Ta (Im-3m): calculated and measured properties

Plasma energy: calculated: PBE 8.725 eV; PBEsol 9.091 eV; rev-vdW-DF2 8.964 eV; TPSS 8.931 eV; LDA 9.439 eV; MS-PBEl 9.153 eV; BEEF-vdW 8.607 eV; AM05 9.098 eV; LAK 8.083 eV; r2SCAN, from the optical spectrum 8.85 eV; r2SCAN+SOC 8.694 eV; r2SCAN+rVV10 8.901 eV; revPBE 8.739 eV; r2SCAN 8.863 eV | expt.: 6.2 eV; 7.2 eV (295 K, Drude fit)
Heat capacity at 300 K: calculated: PBE 25.52 J/(K mol Ta); PBEsol 25.42 J/(K mol Ta); PET-OMAD-S (machine-learned potential) 24.65 J/(K mol Ta); r2SCAN 25.4 J/(K mol Ta) | expt.: 25.7 J/(mol K) (heat capacity, at STP); 25.3 J/(mol K) (heat capacity, 273 to 373 K, mean over range)
Melting point: calculated: PBEsol 3007 K | expt.: 3269 K (approximate); 2980 °C, or 3253 K (bcc)
Transverse speed of sound: calculated: revPBE+D3 2.1 km/s; revPBE 1.98 km/s; PBEsol 2.036 km/s; optB86b-vdW 1.96 km/s; PBE 1.999 km/s; LDA 1.993 km/s; r2SCAN+rVV10 2.02 km/s; SCAN 1.79 km/s; r2SCAN+D4 2.01 km/s; vdW-DF-cx 1.98 km/s; MS2 1.99 km/s; TPSS 2.151 km/s; r2SCAN 2.005 km/s; HSE06 1.984 km/s | expt.: 2040 m/s, or 2.04 km/s (polycrystal); 2.07 km/s (ultrasonic); 2.066 km/s (cubic, 0 K); 2036 m/s, or 2.036 km/s (293 K)
Superconducting temperature: calculated: r2SCAN, by Allen and Dynes formula 9.2 K; PBEsol+SOC 7.8 K; PBEsol+SOC, by McMillan's formula 7.9 K; r2SCAN, by McMillan's formula 8.8 K; r2SCAN 8.7 K; PBEsol+SOC, by Allen and Dynes formula 8.2 K; Eliashberg theory (on r2SCAN's linear response, with PBEsol's spin-orbit correction), by isotropic Eliashberg theory 8.6 K | expt.: 4.47 K
Band gap: calculated: WC 0.00 eV; LDA 0.00 eV; PBE 0.00 eV; MS0 0.00 eV; HSE06 0.00 eV; MS-B86bl 0.00 eV; GW (G0W0 from PBEsol) 0.00 eV; HISS 0.00 eV; r2SCAN 0.00 eV; revTPSS 0.00 eV; WC+SOC 0.00 eV; rSCAN 0.00 eV; PBEsol 0.00 eV; PBE+D3(BJ)-ATM+SOC 0.00 eV | expt.: 0 eV (a metal, no gap)
Thermal expansion at 300 K: calculated: PET-OMAD-S (machine-learned potential) 7.862 10⁻⁶/K; PBEsol 6.625 10⁻⁶/K; r2SCAN 6.5 10⁻⁶/K; PBE 7.109 10⁻⁶/K | expt.: 6.6 10⁻⁶/K (bcc, 298 K); 6.5 10⁻⁶/K (body-centered cubic); 6.55 10⁻⁶/K (bcc, 273 to 373 K); 6.3 10⁻⁶/K (bcc, 298 K)
Volume: calculated: MS2 17.64 Å³/atom; LDA 17.19 Å³/atom; PBE+D3 17.75 Å³/atom; r2SCAN 18.1 Å³/atom; PBE0 18.12 Å³/atom; rMS-RPBEl 17.8 Å³/atom; HSE06 18.06 Å³/atom; r2SCAN+rVV10 17.88 Å³/atom; PBE+rVV10L 18.14 Å³/atom; PBE 18.29 Å³/atom; PBEsol 17.68 Å³/atom; PBEsol+SOC 17.63 Å³/atom; N12-SX 18.62 Å³/atom; LDA+SOC 17.19 Å³/atom | expt.: 18.06 Å³/atom (diffraction); 18.01 Å³/atom (diffraction)
Longitudinal speed of sound: calculated: OFR2 4.17 km/s; BLYP 3.96 km/s; SevenNet-l3i5 (machine-learned potential) 3.706 km/s; HSE06 4.179 km/s; LDA 4.25 km/s; EAM (force field) 4.121 km/s; vdW-DF3-opt2 4.09 km/s; r2SCAN 4.194 km/s; PBE 4.153 km/s; optB86b-vdW 4.16 km/s; MACE-MPA-0 (machine-learned potential) 3.888 km/s; SCAN 4.04 km/s; AM05 4.238 km/s; PBEsol 4.225 km/s | expt.: 4.15 km/s (ultrasonic); 4159 m/s, or 4.159 km/s (293 K); 4.1 km/s (polycrystal, 293 K); 4.113 km/s (298 K, quasi-isotropic)
Bulk modulus: calculated: PBE+D3 207 GPa; PBE 195.9 GPa; vdW-DF2 182 GPa; OFR2 208 GPa; PBEsol 209.3 GPa; vdW-DF-cx 209.2 GPa; LDA 220.3 GPa; r2SCAN+D3(BJ) 207.8 GPa; r2SCAN 203 GPa; HSE06 203.2 GPa; rSCAN 202.7 GPa; PET-MAD, Reuss's bound at 300 K, on a structure that the potential relaxed and DFT didn't 136 GPa; SevenNet-0 (machine-learned potential) 198.1 GPa; optB88-vdW 197.1 GPa | expt.: 192 GPa (bcc, Vinet fit, Ar pressure medium, high-pressure XRD); 196.3 GPa (bcc, polycrystal, 298 K)